Calculated properties

## Cu<sub>6</sub>Zn<sub>5</sub>Si (Cmmm)
r2SCAN meta-GGA results
distance to the convex hull: 35 meV atom⁻¹
crystal binding energy relative to isolated atoms: 3.02 eV/atom
density of states at the Fermi level: 0.20 per eV per atom
band value of the electronic specific heat coefficient: 5.6 mJ/(mol K²)
ρ: 8.24 g cm⁻³

## FeGaV<sub>3</sub>Se<sub>8</sub> (R3m)
r2SCAN meta-GGA results
distance to the convex hull: 0.0 meV atom⁻¹
crystal binding energy relative to isolated atoms: 4.02 eV/atom
density of states at the Fermi level: 0.19 per eV per atom
band value of the electronic specific heat coefficient: 5.7 mJ/(mol K²)
ρ: 5.61 g cm⁻³

## Ca<sub>2</sub>MgPt<sub>3</sub> (R-3m)
r2SCAN meta-GGA results
distance to the convex hull: 0.0 meV atom⁻¹
crystal binding energy relative to isolated atoms: 4.79 eV/atom
density of states at the Fermi level: 0.35 per eV per atom
band value of the electronic specific heat coefficient: 4.98 mJ/(mol K²)
ρ: 9.99 g cm⁻³
formation energy per atom including spin-orbit coupling: -0.940 eV/atom

## GdNi<sub>2</sub>SiH (Cmcm)
r2SCAN meta-GGA results
distance to the convex hull: 0.0 meV atom⁻¹
crystal binding energy relative to isolated atoms: 4.77 eV/atom
density of states at the Fermi level: 0.31 per eV per atom
band value of the electronic specific heat coefficient: 3.70 mJ/(mol K²)
ρ: 7.96 g cm⁻³

## TbCo2In (Pmma)
r2SCAN meta-GGA results
distance to the convex hull: 16 meV atom⁻¹
density of states at the Fermi level: 0.57 per eV per atom
band value of the electronic specific heat coefficient: 5.36 mJ/(mol K²)
ρ: 8.96 g cm⁻³
total magnetic moment without the 4f contribution: 0.00 μB per formula unit

## Y2Ni4CuGa3 (P-4m2)
r2SCAN meta-GGA results
distance to the convex hull: 43 meV atom⁻¹
crystal binding energy relative to isolated atoms: 4.43 eV/atom
density of states at the Fermi level: 0.59 per eV per atom
band value of the electronic specific heat coefficient: 13.8 mJ/(mol K²)
ρ: 7.27 g cm⁻³

## Sc3NiIr2Sn3 (P-62m)
r2SCAN meta-GGA results
distance to the convex hull: 0.0 meV atom⁻¹
crystal binding energy relative to isolated atoms: 5.36 eV/atom
density of states at the Fermi level: 0.19 per eV per atom
band value of the electronic specific heat coefficient: 3.96 mJ/(mol K²)
ρ: 9.52 g cm⁻³
formation energy per atom including spin-orbit coupling: -0.821 eV/atom

## Ba<sub>7</sub>Al<sub>4</sub>Bi<sub>9</sub> (Pmmn)
r²SCAN+rVV10 results
distance to the convex hull: 0.0 meV atom⁻¹
crystal binding energy relative to isolated atoms: 3.51 eV/atom
density of states at the Fermi level: 0.03 per eV per atom
band value of the electronic specific heat coefficient: 1.4 mJ/(mol K²)
ρ: 6.59 g cm⁻³
formation energy per atom including spin-orbit coupling: -0.811 eV/atom

## WPt<sub>2</sub> (Cmcm)
r2SCAN meta-GGA results
distance to the convex hull: 5 meV atom⁻¹
crystal binding energy relative to isolated atoms: 6.79 eV/atom
density of states at the Fermi level: 0.38 per eV per atom
band value of the electronic specific heat coefficient: 2.67 mJ/(mol K²)
ρ: 20.89 g cm⁻³
formation energy per atom including spin-orbit coupling: -0.315 eV/atom

## Y<sub>2</sub>Zn<sub>3</sub>Ge (Pmm2)
r2SCAN meta-GGA results
distance to the convex hull: 37 meV atom⁻¹
crystal binding energy relative to isolated atoms: 3.34 eV/atom
density of states at the Fermi level: 0.51 per eV per atom
band value of the electronic specific heat coefficient: 7.26 mJ/(mol K²)
ρ: 6.09 g cm⁻³

## K<sub>3</sub>Th<sub>2</sub>PuSe<sub>6</sub> (C2/m)
r²SCAN+rVV10 results
distance to the convex hull: 36 meV atom⁻¹
crystal binding energy relative to isolated atoms: 4.77 eV/atom
density of states at the Fermi level: 0.28 per eV per atom
band value of the electronic specific heat coefficient: 7.8 mJ/(mol K²)
ρ: 5.98 g cm⁻³
formation energy per atom including spin-orbit coupling: -1.803 eV/atom

## TlAgSe (P-6m2)
r²SCAN+rVV10 results
distance to the convex hull: 29 meV atom⁻¹
crystal binding energy relative to isolated atoms: 3.02 eV/atom
density of states at the Fermi level: 0.016 per eV per atom
band value of the electronic specific heat coefficient: 0.12 mJ/(mol K²)
ρ: 8.40 g cm⁻³
formation energy per atom including spin-orbit coupling: -0.231 eV/atom
measured: TlAgSe (TiNiSi type, Pnma): density 8.93 g/cm³ (X-ray diffraction); TlAgSe (Pnma): formation enthalpy -74.3 kJ/mol (298 K, EMF)

## TaPd<sub>9</sub>Zn<sub>2</sub> (P4/mmm)
r2SCAN meta-GGA results
distance to the convex hull: 36 meV atom⁻¹
crystal binding energy relative to isolated atoms: 4.40 eV/atom
density of states at the Fermi level: 0.66 per eV per atom
band value of the electronic specific heat coefficient: 18.8 mJ/(mol K²)
ρ: 11.88 g cm⁻³
formation energy per atom including spin-orbit coupling: -0.416 eV/atom

## La5Cu6 (Cmmm)
r2SCAN meta-GGA results
distance to the convex hull: 16 meV atom⁻¹
crystal binding energy relative to isolated atoms: 4.07 eV/atom
density of states at the Fermi level: 0.74 per eV per atom
band value of the electronic specific heat coefficient: 19.1 mJ/(mol K²)
ρ: 6.79 g cm⁻³

## SrRh<sub>4</sub>Sb<sub>12</sub> (Im-3)
r2SCAN meta-GGA results
distance to the convex hull: 38 meV atom⁻¹
crystal binding energy relative to isolated atoms: 3.68 eV/atom
density of states at the Fermi level: 0.49 per eV per atom
band value of the electronic specific heat coefficient: 19.7 mJ/(mol K²)
ρ: 7.84 g cm⁻³
formation energy per atom including spin-orbit coupling: -0.496 eV/atom

## Ca<sub>3</sub>VPd<sub>12</sub> (P4/mmm)
r2SCAN meta-GGA results
distance to the convex hull: 36 meV atom⁻¹
crystal binding energy relative to isolated atoms: 4.22 eV/atom
density of states at the Fermi level: 0.64 per eV per atom
band value of the electronic specific heat coefficient: 24.3 mJ/(mol K²)
ρ: 9.15 g cm⁻³

## AgGa<sub>11</sub>Sn (C2/m)
r2SCAN meta-GGA results
distance to the convex hull: 175 meV atom⁻¹
crystal binding energy relative to isolated atoms: 2.70 eV/atom
density of states at the Fermi level: 0.36 per eV per atom
band value of the electronic specific heat coefficient: 11.0 mJ/(mol K²)
ρ: 6.53 g cm⁻³
formation energy per atom including spin-orbit coupling: 0.174 eV/atom

## Ga<sub>3</sub>Sn<sub>2</sub> (R-3m)
r2SCAN meta-GGA results
distance to the convex hull: 144 meV atom⁻¹
crystal binding energy relative to isolated atoms: 2.86 eV/atom
density of states at the Fermi level: 0.45 per eV per atom
band value of the electronic specific heat coefficient: 5.35 mJ/(mol K²)
ρ: 6.59 g cm⁻³
formation energy per atom including spin-orbit coupling: 0.145 eV/atom

## Tb<sub>2</sub>Co<sub>2</sub>Al (Immm)
r2SCAN meta-GGA results
distance to the convex hull: 12 meV atom⁻¹
density of states at the Fermi level: 0.70 per eV per atom
band value of the electronic specific heat coefficient: 8.25 mJ/(mol K²)
ρ: 8.19 g cm⁻³
total magnetic moment without the 4f contribution: 0.00 μB per formula unit

## Mn<sub>2</sub>Pd<sub>4</sub>Au<sub>3</sub> (C2/m)
r2SCAN meta-GGA results
distance to the convex hull: 17 meV atom⁻¹
crystal binding energy relative to isolated atoms: 4.04 eV/atom
density of states at the Fermi level: 0.26 per eV per atom
band value of the electronic specific heat coefficient: 5.49 mJ/(mol K²)
ρ: 13.19 g cm⁻³
formation energy per atom including spin-orbit coupling: -0.360 eV/atom

## Ca3Cu3Al8 (C2/m)
r2SCAN meta-GGA results
distance to the convex hull: 87 meV atom⁻¹
crystal binding energy relative to isolated atoms: 3.60 eV/atom
density of states at the Fermi level: 0.32 per eV per atom
band value of the electronic specific heat coefficient: 10.5 mJ/(mol K²)
ρ: 3.40 g cm⁻³

## MgGa3Al (Cmce)
r2SCAN meta-GGA results
distance to the convex hull: 112 meV atom⁻¹
crystal binding energy relative to isolated atoms: 2.75 eV/atom
density of states at the Fermi level: 0.31 per eV per atom
band value of the electronic specific heat coefficient: 3.70 mJ/(mol K²)
ρ: 4.72 g cm⁻³

## MgNiB<sub>4</sub> (Pbam)
r2SCAN meta-GGA results
distance to the convex hull: 61 meV atom⁻¹
crystal binding energy relative to isolated atoms: 5.37 eV/atom
density of states at the Fermi level: 0.30 per eV per atom
band value of the electronic specific heat coefficient: 4.32 mJ/(mol K²)
ρ: 4.06 g cm⁻³

## Zr<sub>6</sub>SiTe<sub>2</sub> (P-62m)
r2SCAN meta-GGA results
distance to the convex hull: 39 meV atom⁻¹
crystal binding energy relative to isolated atoms: 5.56 eV/atom
density of states at the Fermi level: 0.75 per eV per atom
band value of the electronic specific heat coefficient: 15.93 mJ/(mol K²)
ρ: 7.11 g cm⁻³
formation energy per atom including spin-orbit coupling: -0.738 eV/atom